Simulation summary

At the HSE level, the (001) face of monoclinic K₂VBr₆ (No. 12) (17.8 Å film) shows a largest spin moment on one atom of 1.065 μB. According to HSE, trigonal NiRe₂O₈ (No. 164) (+3% biaxial strain in the (0001) plane, other dimensions held) has a largest spin moment on one atom of 1.785 μB. At the r²SCAN+D3(BJ)-ATM level, orthorhombic GeCu₂O₄ (No. 70) (+1% biaxial strain in the (110) plane) shows a largest spin moment on one atom of 0.684 μB. In the lab, GeCu2O4 (I41/amd) shows an ordered moment of 0.89 μB (for Cu, roughly, at 2 K, by neutron diffraction, on a powder). At the AM05 level, P substituting for O (6-fold site) in A-type Y2O3 (P-3m1) (1 in 18) (remark: doubtful: differences from other cells or methods may come from unequal k-meshes, smearings or other settings) shows a largest spin moment on one atom of 0.451 μB. At the r²SCAN level, Fe5Ir (Amm2) (remark: doubtful) shows a largest spin moment on one atom of 2.734 μB. According to BEEF-vdW, cubic Mo₃Fe (No. 223) has a largest spin moment on one atom of 2.036 μB, a Poisson's ratio (Hill average) of 0.294, a longitudinal speed of sound in a polycrystal of 6.277 km/s, a transverse speed of sound in a polycrystal of 3.393 km/s and an elastic Debye temperature of 458.6 K. At the rVV10 level, tetragonal UNI (No. 129) shows a largest spin moment on one atom of 1.594 μB. According to DD-RSH-CAM, rhombohedral CdCr₂SnO₆ (No. 146) has a largest spin moment on one atom of 2.669 μB.